Calculated properties

## Ca3Al2N4 in Pnna, No. 52, at a temperature of 300 K
r²SCAN results
ω at 50% κ_ph accumulation: 85 cm⁻¹
ω at 90% κ_ph accumulation: 376 cm⁻¹

## In5N2PAs2 in R3m
PET-OMAD-S (machine-learned potential) results
cell volume per atom: 22 A^3/atom

## Hf3ZnO in Cmcm, No. 63
r²SCAN results
stiffness coefficient c11: 271 GPa
stiffness coefficient c12: 127 GPa
stiffness coefficient c13: 108 GPa
stiffness coefficient c22: 245 GPa
stiffness coefficient c23: 96.9 GPa
stiffness coefficient c33: 272 GPa

## Gd2MgGe2 in P4/mbm, No. 127
r²SCAN results
calculated band gap: 0.0 eV

## Cs2NaCaF6 in Fm-3m, No. 225
r²SCAN results
small-sphere absorption in water over the 400–700 nm range: 0.06 μm²/μm³
small-sphere absorption in water over the 700–1350 nm range: 1.2 μm²/μm³

## Mg2Pd2Al in C2/c, No. 15
r²SCAN results
Pd NQCC (absolute value): 204 MHz
position of the highest-frequency peak in the palladium NQR spectrum: 60.7 MHz
aluminum electric field gradient (V_zz): -3.30 ×10²¹ V/m²
asymmetry parameter η of the Al EFG tensor: 0.32
Al NQCC (absolute value): 11.7 MHz
position of the highest-frequency peak in the aluminum NQR spectrum: 3.44 MHz

## LaMg11Ni in C2/m
r²SCAN results
plasma frequency: 3.67 eV
rms Fermi velocity ⟨v_F²⟩^(1/2): 4.79 ×10⁵ m/s
bulk resistivity × electron mean free path: 19.2 ×10⁻¹⁶ Ω m²
minimum plasma frequency: 3.26 eV
max. plasma freq.: 4.16 eV
resistivity–mean free path product along the best axis: 16.7 ×10⁻¹⁶ Ω m²

## Zr3Pd4Ge4 in Immm, No. 71
r²SCAN results
plasma frequency: 1.81 eV
rms Fermi velocity ⟨v_F²⟩^(1/2): 3.14 ×10⁵ m/s
bulk resistivity × electron mean free path: 57.7 ×10⁻¹⁶ Ω m²
minimum plasma frequency: 1.11 eV
max. plasma freq.: 2.25 eV
resistivity–mean free path product along the best axis: 39.7 ×10⁻¹⁶ Ω m²

## TeSe in P1
r2SCAN and r2SCAN+rVV10 results
high-frequency dielectric constant: 18.4
ionic contribution to the dielectric constant: 5.68
optical refractive index: 4.29
linear birefringence: 1.005
sub-bandgap reflectance: 0.387
electronic polarizability: 12.3 Å³ per formula unit
lab value: TeSe (phase not stated): refractive index = 2.8 (film, at 550 nm)

## Pb7SnTe8 in Fm-3m, No. 225, at a temperature of 300 K
r2SCAN+rVV10 results
median phonon MFP for thermal transport: 3.7 nm
v_median of heat-carrying phonons: 1.3 km/s
thermal-conductivity-weighted median phonon lifetime: 2.7 ps

## LaZnAsO in R-3m, No. 166
PBEsol results
cell volume per atom: 19 A^3/atom

## Ni6CuAl in P4/mmm, No. 123
r²SCAN results
shortest Ni–Al bond length: 2.48 Å
shortest Ni–Cu bond length: 2.48 Å
shortest Ni–Ni distance: 2.48 Å

## Ba2AuAl7 in P4mm, No. 99
r²SCAN results
heat of formation: -0.4 eV atom⁻¹

## Al
vdW-DF3-opt2 results
aggregate shear modulus: 28.3 GPa
orientation-averaged Young's modulus: 75.6 GPa
ν_iso: 0.336
single-crystal elastic constant C11: 111 GPa
single-crystal elastic constant C12: 59.8 GPa
single-crystal elastic constant C13: 59.8 GPa
lab value: shear modulus = 26 GPa (fcc), Young's modulus = 70 GPa (bulk), Poisson's ratio = 0.34 (face-centered cubic), C11 = 106.8 GPa (single crystal, 300 K), C12 = 60.4 GPa (at room temperature, on a single crystal)

## tetragonal CoSn2(110) deposited on trigonal BaMg2As2(0001)
r2SCAN+rVV10 results
minimum distance across the interface d_min: 2.56 Å
interface dipole potential: 0.91 eV

## SrCu9Si2 in I41/amd
r²SCAN results
plasma frequency: 3.93 eV
rms Fermi velocity ⟨v_F²⟩^(1/2): 4.43 ×10⁵ m/s
bulk resistivity × electron mean free path: 15.1 ×10⁻¹⁶ Ω m²
minimum plasma frequency: 3.79 eV
max. plasma freq.: 4.19 eV
resistivity–mean free path product along the best axis: 13.5 ×10⁻¹⁶ Ω m²

## Ba2ThRuO6 in C2/m, No. 12
r²SCAN results
T_N: 85 K
mean-field estimate of the ordering temperature: 109 K
Θ_CW: -87 K
magnon bandwidth: 31 meV
speed of the fastest magnons: 17 km/s
slowest spin-wave velocity v_sw: 13 km/s

## C18H15BrF3NO in P1
r2SCAN+rVV10 results
N NQCC (absolute value): 3.46 MHz
position of the highest-frequency peak in the nitrogen NQR spectrum: 2.91 MHz
bromine electric field gradient (V_zz): 72.0 ×10²¹ V/m²
asymmetry parameter η of the Br EFG tensor: 0.09
Br NQCC (absolute value): 537 MHz
position of the highest-frequency peak in the bromine NQR spectrum: 269 MHz

## spinel MnFe2O4
HSE06 results
aggregate shear modulus: 67.3 GPa
orientation-averaged Young's modulus: 179 GPa
ν_iso: 0.330
single-crystal elastic constant C11: 234 GPa
single-crystal elastic constant C12: 146 GPa
single-crystal elastic constant C13: 146 GPa

## In2NP in R3m, No. 160
HSE03 results
calculated band gap: 0.0 eV

## Ca5Mg in P4/mmm, No. 123
LDA results
calculated band gap: 0.0 eV

## Rb2CeO3 in C2/m
TASK results
calculated difference between the minimum direct gap and the fundamental gap with the TASK functional: 0.00 eV

## CoRhNiAg in Cmm2
PBEsol results
ρ_calc: 10.38 g/cm3
mean nearest-neighbor separation: 2.449 Å
lattice constant a: 2.720 Å
lattice constant b: 4.404 Å
length of lattice vector c: 8.771 Å
mean Co-site bond distance (CN = 12): 2.640 Å

## trigonal Ti3O(10-10) deposited on perovskite GdGaO3(110)
r2SCAN+rVV10 results
remark: this method failed a lab check: work of separation
work of separation (WoS): 3.00 J/m^2